Calculated properties

Mg3 Ru1 Y1 (P21/m) by r2SCAN (remark: elastically unstable) → density 3.98 g/cm³
Ba2 Ca1 O6 Ru1 (Fm-3m) by r2SCAN → shear modulus 60.2 GPa, Young's modulus E 155 GPa, Poisson's ratio 0.29, density 5.85 g/cm³, universal elastic anisotropy index 0.17
C6H14O5 (P21) by r2SCAN+rVV10 → closest H–O contact distance 0.98 Å, closest C–H contact distance 1.09 Å
B6 Cd1 Hf1 O18 Sr6 (R-3) by harmonic phonons in HSE06 (as a correction to r2SCAN's) → 1D u_rms (Sr, 298 K, HSE06) 0.096 Å, strontium phonon band centre (HSE06 hybrid functional) 127 cm-1
Pm-3m TiTc(100) on Pmn21 Ag3PS4(100), fit 2 by r2SCAN+rVV10 (remark: this method failed a lab check: work of separation) → separation work 3.87 J m⁻²
Ba4 O12 Sn3 Y1 (Im-3m) by r2SCAN → closest Sn–O contact distance 2.00 Å, closest Y–O contact distance 2.20 Å, closest Ba–O contact distance 2.97 Å
Ni1 O9 S3 (Cc) by r2SCAN+U → main component V_zz of the EFG tensor at Ni 5.93 ×10²¹ V/m², EFG asymmetry (Ni) 0.15, absolute value of the nuclear quadrupole coupling constant of nickel 23.2 MHz, highest ν_NQR(Ni) 11.7 MHz
F8 N3 O5 Ti8 (Pmmm) by r2SCAN → second-largest principal plasma energy ħω_p as a fraction of the largest 0.70, solar-weighted absorptance of a planar surface 60 %, plasmonic quality factor −ε_1/ε_2 at 555 nm 0.00, 555 nm reflectivity 13 %, reflectance contrast between polarisations at 555 nm 16 points
α-bismuth selenide by BEEF-vdW, with its ensemble's spread → E_f -0.39 eV atom⁻¹; vs experiment: formation enthalpy = -139.6 kJ/mol (powder, 298 K, EMF of concentration cells)
perovskite NdGaO3(001)/orthorhombic BaB2Se6(001) heterojunction by r2SCAN+rVV10 with HSE06 band edges (remark: 4f levels left out) → valence band discontinuity ΔE_v (positive if higher in the film) -1.94 eV, conduction band discontinuity ΔE_c (positive if higher in the film) 1.14 eV
C1 N1 Ta1 V3 (Imm2) by r2SCAN → E_f -0.70 eV atom⁻¹
Ba1 Mn1 O2 Se1 (Cmcm) by r2SCAN → valence-band separation E_v1 − E_v2 within the VBM spin channel 0.00 eV
Bi2 Hf1 Rh2 Ti1 (Pm) by r2SCAN with spin–orbit coupling → E_g (r2SCAN+SOC) 0.93 eV
Hf2Se3S (P-3m1), at 600 K by r2SCAN+rVV10 → phonon frequency below which 50% of the heat is carried for a grain size of 100 nm 45 cm-1, phonon frequency below which 90% of the heat is carried for a grain size of 100 nm 103 cm-1
Fe1 O6 Pt1 Sb1 (P-31c), at 600 K by r2SCAN+U → third-order anharmonic force in classically sampled thermal configurations as a percent of the harmonic force 17, percent 4-phonon contribution to τ⁻¹ of heat-carrying phonons 7, tunnelling contribution as a percentage of thermal conductivity 10
Au1 Nd1 Sb1 (P63/mmc), (0001) facet, terminated by a half-occupied layer of Nd, with Sb beneath by r2SCAN → surface formation energy 1.08 J m⁻²
Cs1 Cu3 S3 (Pm-3n), (221) facet by r2SCAN → surface formation energy 0.41 J m⁻²
Cl3 Li7 O2 (I4/mmm) by r2SCAN → E_hull 19 meV/atom, crystal binding energy relative to isolated atoms 3.73 eV atom⁻¹, density 2.08 g/cm³
Ba3 Fe2 Nb1 O9 (P-3m1) by r2SCAN+U → mean on-site interatomic force constant (IFC) for Ba 126 N/m, mean on-site interatomic force constant (IFC) for Fe 197 N/m, mean on-site interatomic force constant (IFC) for Nb 372 N/m, mean on-site interatomic force constant (IFC) for O 132 N/m
wolframite-type scandium tantalate by r2SCAN → average volume per atom 11.6 Å³ per atom
Ba2Au3Al4Sn (P-4m2) by r2SCAN → ε″ (interband, 3 eV) 12, ε″ (interband, 5 eV) 5.7
hafnium lutetium zirconium oxynitride glass (Lu/(Hf+Lu+Zr) = 0.18, Zr/(Hf+Lu+Zr) = 0.11, N/(N+O) = 0.5) by r2SCAN+rVV10 (remark: a learned potential made the glass) → density 9.405 g/cm³, elastic modulus 153 GPa, ⟨CN_cation⟩ 5.84, mean bond distance 2.164 Å, E_form -2.69 eV atom⁻¹
Ba2 O6 Sc1 Zr1 (Fm-3m), Ba(i)^0, 30-atom cell by r2SCAN → maximum host-atom displacement Δr_max 0.639 Å
Se3 Ta2 (P21/m) by r2SCAN → d_min(Se–first shell) 2.514 Å, longest Se–X distance (X = first-shell neighbor) 3.073 Å
silicon-nitrogen glass (42.9 at.% Si and 57.1 at.% N), Ge(Si) by HSE06 (remark: this method missed its lab check in oxides; a learned potential made the glass; only 2 of 6 sites gave a value) → σ[ε_vert(-2→-1) − E_VBM] over sites 0.20 eV
Ti0.65Zr0.35O2 glass by r2SCAN+rVV10 (remark: a learned potential made the glass) → density 4.53 g/cm³
Ga8 Ru3 Y3 (Immm) by r2SCAN → unscreened Drude plasma energy 2.93 eV, minimum Drude plasma frequency over polarization directions 2.15 eV, energy of the lowest plasmon mode 14.54 eV, fraction of incident sunlight absorbed by an opaque specimen 44 %, fraction of daylight transmitted by a 10-nm-thick film 28 %, spectral width of the hyperbolic regime 0.00 eV
tetragonal CuAlSe2(110) on a rhombohedral RbLuSe2(10-11) substrate by r2SCAN+rVV10 → separation work 0.291 J m⁻², smallest cross-interface atomic separation 2.43 Å, potential step due to the interface dipole 1.50 eV
Ba3 O9 Sc2 Te1 (P63mc), at 300 K by r2SCAN → phononic part of the thermal conductivity for heat flow along the crystallographic a axis 2.3 W/mK, lattice thermal conductivity along the b axis 2.3 W/mK, lattice thermal conductivity along [001] 1.7 W/mK
hexagonal NbN(10-10) on a monoclinic Al2O3(100) substrate by r2SCAN+rVV10 (remark: this method failed a lab check: work of separation) → separation work 1.95 J m⁻²
Ti2RhCu3 (Fddd) by r2SCAN → main component V_zz of the EFG tensor at Ti 2.67 ×10²¹ V/m², EFG asymmetry (Ti) 0.36, absolute value of the nuclear quadrupole coupling constant of titanium 15.9 MHz, highest ν_NQR(Ti) 3.37 MHz, main component V_zz of the EFG tensor at Rh -4.59 ×10²¹ V/m², EFG asymmetry (Rh) 0.46
Ac1 Bi1 K2 Te4 (P2/m) by r2SCAN+rVV10 shifted to the HSE06 gap → refractive index in the long-wavelength limit 2.78, ε_inf 7.73, refractive index at 589 nm 3.31, Δn(λ → ∞) 0.273, double refraction for 589 nm light 0.617, direct-transition absorption onset at α = 1 × 10⁴ cm⁻¹ 2.32 eV